Simulation summary

## RuAl2 [I4/mmm, No. 139]
rSCAN results
volume: 13.7 Å^3/atom

## gamma-dimagnesium silicate
DFT-r2SCAN results
volume: 9.3 Å^3/atom
experiment: volume 9.36 Å³/atom (diffraction)

## YAuO3 [P21/m, No. 11]
DFT-r2SCAN results
volume: 12.8 Å^3/atom

## Al2SeSCl2 [Pm], -2.4% uniaxial strain along [010]
HSE06+D3 results
volume: 25.0 Å^3/atom

## Ba2Ag8S7 [Pmn21, No. 31]
DFT-r2SCAN results
volume: 22.4 Å^3/atom

## AuNiO2 [P63/mmc]
DFT-HSE06 results
volume: 11.5 Å^3/atom

## Nb5GaGe2 [I4/mcm]
DFT-r2SCAN results
volume: 16.7 Å^3/atom

## HfSnTe4 [Cmc21, No. 36]
r2SCAN+rVV10 results
volume: 31.8 Å^3/atom

## cubic aluminum monophosphide
DFT-r2SCAN results
volume: 20.5 Å^3/atom

## niobium(IV) sulfide [Pa-3, No. 205]
GFN1-xTB (tight binding) results
remark: doubtful: this method may have relaxed the cell to another structure than the given one
volume: 17.1 Å^3/atom

## ZrNi5 [P6/mmm]
DFT-r2SCAN results
volume: 12.5 Å^3/atom

## Fe2Ni6Ir [C2/m, No. 12]
DFT-r2SCAN results
volume: 11.3 Å^3/atom

## Sr2Pt5Ge3 [Ibam, No. 72]
DFT-r2SCAN results
volume: 19.9 Å^3/atom

## Au8Zn5Ga [I-4, No. 82]
DFT-r2SCAN results
volume: 17.1 Å^3/atom

## MgHgTe2 [Pmn21, No. 31], under uniaxial strain of +1.5% in the [010] direction
DFT-PBEsol results
volume: 34.1 Å^3/atom

## MgZn3Hg2S2Se4 [Cm, No. 8]
DFT-HSE06 results
volume: 24.5 Å^3/atom